According to DFT-r2SCAN, HfTiNi4Al2 in P-6m2 has a G of 70.7 GPa, a Young's modulus E of 186 GPa, a Poisson's ratio ν of 0.32, a ρ_calc of 7.85 g/cm³, a hydrostatic bulk modulus of 170 GPa and a universal anisotropy factor AU of 0.32.
At the DFT-r2SCAN level, Ni6ZnO8 in Fm-3m shows a G of 25 GPa and a Young's modulus E of 72 GPa.
According to DFT-r2SCAN, PdNi2Y3 in P4/mmm has a G of 36.9 GPa, a Young's modulus E of 97.7 GPa, a Poisson's ratio ν of 0.32, a ρ_calc of 6.83 g/cm³, a hydrostatic bulk modulus of 91.9 GPa and a universal anisotropy factor AU of 0.13.
According to r2SCAN+U, NiMnO4B in Pc has a G of 73.8 GPa, a Young's modulus E of 192 GPa, a Poisson's ratio ν of 0.30, a ρ_calc of 4.68 g/cm³, a hydrostatic bulk modulus of 155 GPa and a universal anisotropy factor AU of 0.74.
According to DFT-r2SCAN, RuTe2O6 in P21/c has a G of 16.3 GPa, a Young's modulus E of 41.7 GPa, a Poisson's ratio ν of 0.28, a ρ_calc of 5.13 g/cm³, a hydrostatic bulk modulus of 28.2 GPa and a universal anisotropy factor AU of 6.0.
According to DFT-r2SCAN, ZnSiAsP in Cc has a G of 54 GPa and a Young's modulus E of 134 GPa.
At the r2SCAN+rVV10 level, CdNaCsS2 in I-4m2 shows a G of 14.9 GPa, a Young's modulus E of 37.6 GPa, a Poisson's ratio ν of 0.26, a ρ_calc of 4.05 g/cm³, a hydrostatic bulk modulus of 26.0 GPa and a universal anisotropy factor AU of 0.46.
At the DFT-r2SCAN level, Pt2Ni2ZrHf2As4 in Pm shows a G of 59.6 GPa, a Young's modulus E of 157 GPa, a Poisson's ratio ν of 0.31, a ρ_calc of 11.1 g/cm³ and a hydrostatic bulk modulus of 138 GPa.
At the DFT-r2SCAN level, Rh5ScY2B2 in P4/mbm shows a G of 81.3 GPa, a Young's modulus E of 210 GPa, a Poisson's ratio ν of 0.29, a ρ_calc of 8.49 g/cm³, a hydrostatic bulk modulus of 169 GPa and a universal anisotropy factor AU of 0.02.
At the DFT-r2SCAN level, Ca2PtSn in P21/m shows a G of 11.4 GPa, a Young's modulus E of 31.5 GPa, a Poisson's ratio ν of 0.38, a ρ_calc of 5.99 g/cm³ and a hydrostatic bulk modulus of 38.6 GPa.
According to DFT-r2SCAN, ReW5Si12 in Cmme has a G of 191 GPa and a Young's modulus E of 452 GPa.
According to DFT-r2SCAN, Ti2NCl2 in P-3m1 has a G of 26 GPa and a Young's modulus E of 66 GPa.
At the DFT-r2SCAN level, Au2Pd3Pr in P6/mmm shows a G of 51 GPa and a Young's modulus E of 136 GPa.
At the DFT-r2SCAN level, diaspore (aluminium oxide hydroxide) in Pnma shows a G of 121 GPa and a Young's modulus E of 289 GPa. In the lab, AlO(OH) (Pnma) shows a shear modulus of 117.2 GPa (by Brillouin spectroscopy, on a single crystal).
At the DFT-r2SCAN level, LaBN2 in P-1 shows a G of 60.3 GPa, a Young's modulus E of 156 GPa, a Poisson's ratio ν of 0.30, a ρ_calc of 5.78 g/cm³, a hydrostatic bulk modulus of 119 GPa and a universal anisotropy factor AU of 0.89.
At the DFT-r2SCAN level, nickel monogermanide in P4/nmm shows a G of 51.6 GPa, a Young's modulus E of 139 GPa, a Poisson's ratio ν of 0.35, a ρ_calc of 8.41 g/cm³, a hydrostatic bulk modulus of 146 GPa and a universal anisotropy factor AU of 6.5.
According to DFT-r2SCAN, dithorium trisulfide in Pnma has a G of 47.9 GPa, a Young's modulus E of 124 GPa, a Poisson's ratio ν of 0.29, a ρ_calc of 7.92 g/cm³, a hydrostatic bulk modulus of 96.6 GPa and a universal anisotropy factor AU of 0.67. As measured, it has a density of 7.87 g/cm³ (orthorhombic).
According to r2SCAN+rVV10, C4H21NO6 in P21/m has a G of 7.1 GPa, a Young's modulus E of 18.6 GPa, a Poisson's ratio ν of 0.30, a ρ_calc of 1.23 g/cm³, a hydrostatic bulk modulus of 15.3 GPa and a universal anisotropy factor AU of 0.91.
According to DFT-r2SCAN, Zn2CaRb3F9 in P-3m1 has a G of 35.4 GPa, a Young's modulus E of 91.2 GPa, a Poisson's ratio ν of 0.29, a ρ_calc of 4.42 g/cm³, a hydrostatic bulk modulus of 71.8 GPa and a universal anisotropy factor AU of 0.05.
According to DFT-r2SCAN, Sn6PdCa2 in Amm2 has a G of 24.8 GPa, a Young's modulus E of 63.5 GPa, a Poisson's ratio ν of 0.28, a ρ_calc of 6.14 g/cm³, a hydrostatic bulk modulus of 48.1 GPa and a universal anisotropy factor AU of 0.28.
According to DFT-r2SCAN, TiRhSi2 in Pnma has a G of 102 GPa, a Young's modulus E of 254 GPa, a Poisson's ratio ν of 0.25, a ρ_calc of 6.12 g/cm³, a hydrostatic bulk modulus of 171 GPa and a universal anisotropy factor AU of 0.07.
At the DFT-r2SCAN level, GaHf2Sb3 in P-4m2 shows a G of 66 GPa and a Young's modulus E of 163 GPa.
At the DFT-r2SCAN level, Au3LaO6 in C2/c shows a G of 34 GPa and a Young's modulus E of 89 GPa.
At the DFT-r2SCAN level, Sc3S4 in C2/m shows a G of 50.1 GPa, a Young's modulus E of 121 GPa, a Poisson's ratio ν of 0.21, a ρ_calc of 3.10 g/cm³, a hydrostatic bulk modulus of 69.3 GPa and a universal anisotropy factor AU of 0.35.